Simulation summary

* SnSe (tin(II) selenide) [P21/m]: r2SCAN (remark: The slope is steeper than 3 meV/K, far beyond any that we have tested, so it's doubtful; By 300 K the gap moves by over half of itself, which is too much for a theory of second order) average electronic dielectric constant 17.40, mean static relative permittivity εs 52.3, average polar phonon energy 21 meV, average phonon energy 13 meV; vs expt.: SnSe (Pnma): electronic permittivity = 16 (single crystal, along c, 295 K, far-infrared reflectance); SnSe (orthorhombic, distorted NaCl, Pnma): static permittivity = 45
* ilmenite-type CuO3V [R-3]: r2SCAN average electronic dielectric constant 17.60, mean static relative permittivity εs 35.4, average polar phonon energy 54 meV, average phonon energy 44 meV